DFT-HSE06 predicts that orthorhombic Sr₂SiO₄ has a theoretical smallest direct band-gap energy E_g,dir of 6.24 eV and a theoretical electronic band gap E_g with SOC included of 6.24 eV.
DFT-HSE06 predicts that C₄N₄S₃ (space group Pbcn, No. 60) has a theoretical smallest direct band-gap energy E_g,dir of 3.64 eV and a theoretical electronic band gap E_g with SOC included of 3.59 eV.
DFT-HSE06 gives Ag₂InGaSe₄ (space group I-4, No. 82) a theoretical smallest direct band-gap energy E_g,dir of 1.18 eV and a theoretical electronic band gap E_g with SOC included of 1.12 eV. In the lab, AgGa0.5In0.5Se2 (alloy, I-42d) shows a band gap of 1.4 eV (optical transmission edge).
DFT-HSE06 predicts that Pb₃Bi₂Se₂S₄ (space group R-3m, No. 166) has a theoretical smallest direct band-gap energy E_g,dir of 0.87 eV, a theoretical electronic band gap E_g with SOC included of 0.29 eV and a theoretical minimum direct band gap with spin-orbit coupling of 0.29 eV.
DFT-HSE06 predicts that ErHBrCl (space group P-3m1) (remark: 4f levels left out) has a theoretical smallest direct band-gap energy E_g,dir of 5.02 eV.
r2SCAN+rVV10 gives Rb₂Pb₃Cl₈ (space group C2/m, No. 12) a theoretical smallest direct band-gap energy E_g,dir of 3.84 eV and a theoretical electronic band gap E_g with SOC included of 3.32 eV.
DFT-HSE06 gives Ba₂CaSe₃ (space group P-3m1, No. 164) a theoretical smallest direct band-gap energy E_g,dir of 3.18 eV, a theoretical electronic band gap E_g with SOC included of 2.58 eV and a theoretical minimum direct band gap with spin-orbit coupling of 3.05 eV.
r2SCAN+rVV10 gives C4H8Cl2NpO3 (space group C2/c) a theoretical smallest direct band-gap energy E_g,dir of 1.17 eV and a theoretical electronic band gap E_g with SOC included of 0.86 eV.
DFT-HSE06 predicts that Rb₃Pa₂UN₆ (space group C2/m, No. 12) has a theoretical smallest direct band-gap energy E_g,dir of 2.93 eV.
DFT-HSE06 gives FeAl3 (space group P42/mnm) a theoretical smallest direct band-gap energy E_g,dir of 1.39 eV.
DFT-HSE06 predicts that Na₂TbTmSe₄ (space group P2/m, No. 10) (remark: 4f levels left out) has a theoretical smallest direct band-gap energy E_g,dir of 2.62 eV.
DFT-HSE06 gives PdHfF₆ (space group P-31c, No. 163) a theoretical smallest direct band-gap energy E_g,dir of 4.43 eV.
DFT-HSE06 predicts that ilmenite-type ZnSiO₃ has a theoretical smallest direct band-gap energy E_g,dir of 6.18 eV and a theoretical electronic band gap E_g with SOC included of 5.96 eV.
DFT-HSE06 predicts that ZnPtS₂ (space group P4₂/mmc, No. 131) has a theoretical smallest direct band-gap energy E_g,dir of 2.60 eV.
DFT-HSE06 gives AuGa₅Te₈ (space group C2, No. 5) a theoretical smallest direct band-gap energy E_g,dir of 0.58 eV, a theoretical electronic band gap E_g with SOC included of 0.40 eV and a theoretical minimum direct band gap with spin-orbit coupling of 0.40 eV.
DFT-HSE06 predicts that CuInHfSe₃ (space group P2₁/m, No. 11) has a theoretical smallest direct band-gap energy E_g,dir of 1.25 eV, a theoretical electronic band gap E_g with SOC included of 1.02 eV and a theoretical minimum direct band gap with spin-orbit coupling of 1.22 eV.
DFT-HSE06 gives CsNaTcF6 (space group P-31c) a theoretical smallest direct band-gap energy E_g,dir of 5.86 eV.
DFT-HSE06 gives B3P (space group Pa-3) a theoretical smallest direct band-gap energy E_g,dir of 3.11 eV.
DFT-r2SCAN predicts that ordered CaSe₀.₂S₀.₈ (space group C2/m, No. 12) has a theoretical smallest direct band-gap energy E_g,dir of 3.12 eV.
DFT-HSE06 gives KNaBa₂(BO₃)₂ (space group C2/m, No. 12) a theoretical smallest direct band-gap energy E_g,dir of 5.26 eV and a theoretical electronic band gap E_g with SOC included of 5.13 eV.
DFT-HSE06 predicts that RbKCl₂F₂ (space group I4mm, No. 107) has a theoretical smallest direct band-gap energy E_g,dir of 4.56 eV and a theoretical electronic band gap E_g with SOC included of 4.48 eV.
DFT-HSE06 predicts that Ni-MOF-74 (C₈H₂Ni₂O₆) has a theoretical smallest direct band-gap energy E_g,dir of 2.88 eV.
DFT-HSE06 gives Li₇N₂Br (space group Cmmm, No. 65) a theoretical smallest direct band-gap energy E_g,dir of 2.97 eV and a theoretical electronic band gap E_g with SOC included of 2.66 eV.
DFT-HSE06 gives MgSO3 (space group Pnma) a theoretical smallest direct band-gap energy E_g,dir of 7.00 eV and a theoretical electronic band gap E_g with SOC included of 6.64 eV.